PBEsol+DMFT run on PtNiAl2 (Fm-3m) finished: γel = 3.932 mJ/(mol K²)
PBEsol+DMFT run on InGaFe (Pmmm) finished: γel = 8.304 mJ/(mol K²)
r2SCAN run on melt-quenched amorphous CoFeB (atomic ratio Co:Fe:B = 51:17:32) (remark: a learned potential made the glass) finished: phonon entropy Sph (T = 300 K) = 2.72 k_B per atom, phonon zero-point energy = 56.4 meV/atom
PBEsol run on rock-salt InP finished: coefficient of linear expansion at 300 K averaged over the three principal axes = 17.75 ppm/°C, Grüneisen parameter at 300 K = 2.275, constant-pressure heat capacity (Cp) at 300 K = 50.14 J/(mol K), S(298.15 K) = 74.18 J/(mol K); vs measured: InP (F-43m): Grüneisen parameter = 0.6 (high-temperature value, thermal expansion), heat capacity = 44.52 J/(mol K) (273.2 K), standard entropy = 59.8 J/(mol K) (298 K); InP (zincblende, F-43m): linear thermal expansion coefficient = 4.5 10⁻⁶/K (298 K)
r2SCAN run on Al2ZnPd2Sc (P-3m1) finished: energy above the ground-state hull = 94 meV/atom, cohesive energy Ec = 4.18 eV per atom, DOS at the Fermi level = 0.42 per eV per atom, unrenormalized Sommerfeld coefficient γ0 = 5.88 mJ/(mol K²), mass density = 6.54 g/cc
PET-OMat, harmonic, on a structure that the potential relaxed and DFT didn't run on Co3O5Te (P-1) finished: MLIP ratio of the top to the bottom of the first phonon gap (1 if gapless) = 1.02, zero-point energy from a machine-learned potential = 54.2 meV/atom, MLIP vibrational entropy S_vib at 298 K = 210.6 J/(mol K)
r2SCAN run on Sc8GeSe4S3 (R-3m) finished: energy above the ground-state hull = 26 meV/atom, cohesive energy Ec = 5.29 eV per atom, DOS at the Fermi level = 0.45 per eV per atom, unrenormalized Sommerfeld coefficient γ0 = 17.1 mJ/(mol K²), mass density = 4.50 g/cc
PBEsol+DMFT run on TiAuAl (P63/mmc), +0.75% biaxial strain in the (10-10) plane finished: γel = 13.311 mJ/(mol K²)
PBEsol+DMFT run on HfNb2Ba3O9 (P-3m1) finished: γel = 16.66 mJ/(mol K²)
r2SCAN run on Ni3MgSr2Ge4 (P-4m2) finished: energy above the ground-state hull = 75 meV/atom, cohesive energy Ec = 3.92 eV per atom, DOS at the Fermi level = 0.49 per eV per atom, unrenormalized Sommerfeld coefficient γ0 = 11.6 mJ/(mol K²), mass density = 6.00 g/cc
r2SCAN+rVV10 run on glassy Si–Y–O–N (35.1 at.% Si, 2.2 at.% Y, 40.7 at.% O and 21.9 at.% N) (remark: a learned potential made the glass) finished: phonon entropy Sph (T = 300 K) = 1.50 k_B per atom, phonon zero-point energy = 105 meV/atom
r2SCAN run on PdSn3 with 4 of 8 Pd atoms replaced by Pt and 12 of 24 Sn atoms by Sb (remark: it fails the test of stability) finished: relative volume change upon formation from the pure elements = -6.20 %, formation energy = -0.247 eV/atom, energy above the convex hull of competing phases = 0.12 eV/atom
PET-OMAD-S (machine-learned potential) run on NiAs-type SnIr finished: lowest zone-centre optic mode frequency (negative when imaginary) = 107.0 1/cm, coefficient of linear expansion at 300 K averaged over the three principal axes = 8.196 ppm/°C, in-plane (⊥ c) coefficient of linear thermal expansion at 300 K = 8.516 ppm/°C, linear expansion coefficient α∥c at 300 K = 7.554 ppm/°C, Grüneisen parameter at 300 K = 1.923, constant-pressure heat capacity (Cp) at 300 K = 48.80 J/(mol K)
r2SCAN run on Hf4Pd15In (P4/mmm) finished: energy above the ground-state hull = 0.0 meV/atom, cohesive energy Ec = 5.29 eV per atom, DOS at the Fermi level = 0.09 per eV per atom, unrenormalized Sommerfeld coefficient γ0 = 4.4 mJ/(mol K²), mass density = 12.73 g/cc, energy of formation including the spin-orbit interaction = -0.825 eV per atom
r2SCAN run on NiSn (Ni → Pt substitution at 4 of 10 Ni sites) finished: relative volume change upon formation from the pure elements = -8.31 %, formation energy = -0.446 eV/atom, energy above the convex hull of competing phases = -0.013 eV/atom
r2SCAN run on KPrS2O8 (P-1) finished: phonon contribution to the entropy (T = 50 K) = 20 J/(mol K), phonon contribution to the entropy (T = 100 K) = 71 J/(mol K), phonon contribution to the entropy (T = 200 K) = 161 J/(mol K), phonon contribution to the entropy (T = 298 K) = 233 J/(mol K), phonon contribution to the entropy (T = 600 K) = 394 J/(mol K), phonon contribution to the entropy (T = 1000 K) = 533 J/(mol K)
r2SCAN, quasi-harmonic to first order, at constant pressure, with the electrons' part, if any run on β-TiAl2O5 finished: r2SCAN isobaric heat capacity at 300 K = 136.8 J/(mol K); vs measured: heat capacity = 136.4 J/(mol K) (298 K)
r2SCAN run on In2CuPd5 (Pbam) finished: energy above the ground-state hull = 4 meV/atom, cohesive energy Ec = 4.12 eV per atom, DOS at the Fermi level = 0.29 per eV per atom, unrenormalized Sommerfeld coefficient γ0 = 5.52 mJ/(mol K²), mass density = 10.96 g/cc
r2SCAN+rVV10, harmonic, at constant volume run on HgAsF4 (P-1) finished: molar heat capacity at constant volume at 298 K (harmonic, r²SCAN) = 129.0 J/(mol K)
r2SCAN run on Ag2Mg3Ca (P6_3/mmc) finished: energy above the ground-state hull = 34 meV/atom, cohesive energy Ec = 2.34 eV per atom, DOS at the Fermi level = 0.39 per eV per atom, unrenormalized Sommerfeld coefficient γ0 = 5.52 mJ/(mol K²), mass density = 4.08 g/cc
r2SCAN+rVV10, quasi-harmonic to first order, at constant pressure, with the electrons' part, if any run on rock-salt PbSe (Fm-3m) finished: r2SCAN isobaric heat capacity at 300 K = 51.2 J/(mol K); vs measured: heat capacity = 48.6 J/(mol K) (300 K)
self-consistent phonons (a learned potential corrected by r2SCAN, on DFT's structure as the potential relaxed it when warm) run on Co7Fe (Fm-3m), temperature: 300 finished: SCPH vibrational entropy S_vib at 300 K (r2SCAN-corrected potential) = 220.0 J/(mol K), lowest temperature of dynamical stability from SCPH with an r2SCAN-corrected MLIP = 0.0 K, lattice anharmonicity σ at 300 K (SCPH with an r²SCAN-corrected force field, zero-point effects omitted) = 0.15
r2SCAN+U, harmonic, at constant volume run on tetragonal spinel Cr2CuO4, element: Cu finished: phonon heat capacity at 298 K in the harmonic approximation (r2SCAN+U) = 128.1 J/(mol K); vs measured: heat capacity = 148.08 J/(mol K) (298 K)
r2SCAN run on ZnRh2Ru (P4/mmm) finished: energy above the ground-state hull = 46 meV/atom, cohesive energy Ec = 4.84 eV per atom, DOS at the Fermi level = 0.57 per eV per atom, unrenormalized Sommerfeld coefficient γ0 = 5.32 mJ/(mol K²), mass density = 11.44 g/cc
PBEsol+DMFT run on Fe12La (I4/mmm) finished: γel = 345.9 mJ/(mol K²)
r2SCAN+rVV10 run on amorphous Si63Al37 oxide (remark: a learned potential made the glass) finished: phonon entropy Sph (T = 300 K) = 1.72 k_B per atom, phonon zero-point energy = 99.8 meV/atom
r2SCAN run on Al3RhY (Pnma) finished: energy above the ground-state hull = 70 meV/atom, cohesive energy Ec = 4.86 eV per atom, DOS at the Fermi level = 0.43 per eV per atom, unrenormalized Sommerfeld coefficient γ0 = 5.05 mJ/(mol K²), mass density = 4.87 g/cc
PBEsol+DMFT run on RuPdAs (F-43m) finished: γel = 3.912 mJ/(mol K²)
r2SCAN+U run on Pt2Fe2O7 (Fd-3m) finished: heat capacity Cv at 50 K = 26 J/(mol K), heat capacity Cv at 100 K = 79 J/(mol K), heat capacity Cv at 200 K = 156 J/(mol K), heat capacity Cv at 298 K = 201 J/(mol K), heat capacity Cv at 600 K = 251 J/(mol K), heat capacity Cv at 1000 K = 265 J/(mol K)
r2SCAN run on Sn (P6_3/mmc) finished: energy above the ground-state hull = 247 meV/atom, cohesive energy Ec = 3.01 eV per atom, DOS at the Fermi level = 0.53 per eV per atom, unrenormalized Sommerfeld coefficient γ0 = 1.26 mJ/(mol K²), mass density = 7.26 g/cc, energy of formation including the spin-orbit interaction = 0.253 eV per atom; vs measured: Sn (I41/amd): cohesive energy = 301.7 kJ/mol, Sommerfeld coefficient = 1.78 mJ/(mol K²) (from the heat capacity); Sn (gray, Fd-3m): formation enthalpy = -2.1 kJ/mol (298 K, relative to white Sn); Sn (β (white, body-centred tetragonal), I41/amd): density = 7.29 g/cm³
PBEsol+DMFT run on CuNi2Si (P4/mmm) finished: γel = 6.340 mJ/(mol K²)
r2SCAN run on RuBa3NaO6 (R-3c) finished: phonon contribution to the entropy (T = 50 K) = 24 J/(mol K), phonon contribution to the entropy (T = 100 K) = 82 J/(mol K), phonon contribution to the entropy (T = 200 K) = 192 J/(mol K), phonon contribution to the entropy (T = 298 K) = 279 J/(mol K), phonon contribution to the entropy (T = 600 K) = 454 J/(mol K), phonon contribution to the entropy (T = 1000 K) = 591 J/(mol K)